[DFT (PBEsol)] Ca₂ScBiO₆ in Fm3̄m: volume = 13.5 A^3/atom
[DFT (PBEsol)] K3AlF6 in Fm-3m, started as Fm-3m: volume = 15.7 A^3/atom
[rVV10] L12 TmPt₃: volume = 17.7 A^3/atom [observed: volume = 16.48 Å³/atom (diffraction)]
[DFT (PBEsol)] A15 Cr3Rh in Pm-3n: volume = 11.9 A^3/atom
[r2SCAN meta-GGA] Ag₂PdS₂ in Cmc2₁: volume = 18.7 A^3/atom
[r2SCAN meta-GGA] In₄NAs₃ in Cm: volume = 24.7 A^3/atom
[r2SCAN meta-GGA] Y₂Ni₃CuGe₄ in P4̄m2: volume = 15.9 A^3/atom
[PET-OMAD-S (machine-learned potential)] LiZrIrSn in F4̄3m: volume = 16.6 A^3/atom